lanthanum iridium indium silicide (La3IrIn3Si2) (P-62m) | r²SCAN | zz component of the La electric-field-gradient tensor in its principal axis system -3.08 ×10²¹ V/m² | La quadrupolar coupling constant CQ (absolute value) 15.3 MHz | highest La NQR frequency 3.13 MHz | zz component of the In electric-field-gradient tensor in its principal axis system -15.5 ×10²¹ V/m² | EFG asymmetry (In) 0.26
sodium thallium magnesium iodide (NaTlMgI4) (P2_1/m) | r²SCAN+rVV10 | zz component of the Na electric-field-gradient tensor in its principal axis system -0.44 ×10²¹ V/m² | EFG asymmetry (Na) 0.73 | Na quadrupolar coupling constant CQ (absolute value) 1.12 MHz | highest Na NQR frequency 0.607 MHz | zz component of the Tl electric-field-gradient tensor in its principal axis system -6.49 ×10²¹ V/m² | EFG asymmetry (Tl) 0.37
3R-AgAlO2, +1.6% isotropic strain within the (10-10) plane | TM | mean atomic volume 11.3 Å³ per atom; vs experiment: unstrained AgAlO2 (P63/mmc): volume 11.09 Å³/atom (diffraction)
ordered Mg0.75Zn0.25Se0.5S0.5 (Pm), SL with (m, n) = (2, 2) | vdW-DF2 | median photon energy of the optical transitions 5.850 eV